Simulation summary

As measured, C10H5ClO3 (P-1) at ambient pressure has a volume of 11.05 Å³/atom (100 K, diffraction).
Task: estimate the rVV10 result for C10H5ClO3 in P-1 (at 4 GPa).
Answer: volume 9.1 Å^3/atom

Task: estimate the PET-OMat-S (machine-learned potential) result for La<sub>2</sub>CoAg in P2/m.
Answer: volume 24.8 Å^3/atom

Task: estimate the SevenNet-l3i5 (machine-learned potential) result for HfFeMg<sub>4</sub> in F-43m (remark: not the ground state).
Answer: volume 20.2 Å^3/atom

Q: What does rigid-ion Morse (force field) give for Zn<sub>4</sub>Si<sub>3</sub>GeO<sub>12</sub> in R3?
A: The volume is 9.0 Å^3/atom.

When Bi2AuO5 (P4/ncc) is measured, the volume is 14.17 Å³/atom (diffraction).
Task: estimate the DFT-r2SCAN result for Bi<sub>2</sub>AuO<sub>5</sub> in P4/ncc.
Answer: volume 13.5 Å^3/atom

Task: estimate the DFT-r2SCAN result for Ce<sub>7</sub>Pt<sub>3</sub> in P6<sub>3</sub>mc.
Answer: volume 28.5 Å^3/atom

Task: estimate the r2SCAN+rVV10 result for CePrBr<sub>5</sub> in P2<sub>1</sub>/m.
Answer: volume 31.3 Å^3/atom

Q: What does MACE-MPA-0 (machine-learned potential) give for NbAgCo<sub>2</sub>Ni<sub>2</sub> in Imm2?
A: The volume is 12.9 Å^3/atom.

When OsP2 (Pnnm) is measured, the volume is 14.45 Å³/atom (120 K, diffraction).
Q: What does HSE06+D3 give for marcasite-type OsP2 in Pnnm?
A: The volume is 14.1 Å^3/atom.

Q: What does PET-OMat-S (machine-learned potential) give for Mg<sub>4</sub>Nb<sub>2</sub>Pd<sub>3</sub>Au<sub>3</sub> in I4/mmm?
A: The volume is 16.9 Å^3/atom.

Q: What does DFT-PBEsol give for BaFe2C2 in I4/mmm (+1.5% biaxial strain in the (001) plane)?
A: The volume is 13.7 Å^3/atom.

Task: estimate the DFT-PBEsol result for Hf<sub>3</sub>WAl<sub>2</sub> in P-3m1.
Answer: volume 18.1 Å^3/atom

Task: estimate the DFT-r2SCAN result for Sr<sub>2</sub>Cu<sub>4</sub>ZnGe<sub>3</sub> in P-4m2.
Answer: volume 18.3 Å^3/atom

Task: estimate the DFT-PBEsol result for MgIn<sub>2</sub>Po<sub>4</sub> in I-42m.
Answer: volume 37.0 Å^3/atom

Task: estimate the DFT-HSE06 result for CaZnTeO<sub>5</sub> in C2/c.
Answer: volume 13.1 Å^3/atom

Task: estimate the DFT-PBEsol result for CdZn<sub>4</sub>Se<sub>4</sub>Te in R3m (under biaxial strain of +0.8% in the (11-20) plane).
Answer: volume 24.7 Å^3/atom